orthorhombic CuMgZn2 (Cmmm) by r²SCAN+D4 => volume per atom 14.4 A^3/atom
monoclinic Br5Te2Zr (C2/m) by r²SCAN+rVV10 => volume per atom 34.1 A^3/atom
monoclinic ordered SnSe0.25S0.25Te0.5 (Pm) by DFT-r2SCAN => volume per atom 30.7 A^3/atom
scrutinyite (O2Pb), uniaxial strain ε = +0.5% along [100] by DFT-PBEsol => volume per atom 13.7 A^3/atom [experimental value: unstrained O2Pb (Pbcn): volume = 13.49 Å³/atom (diffraction)]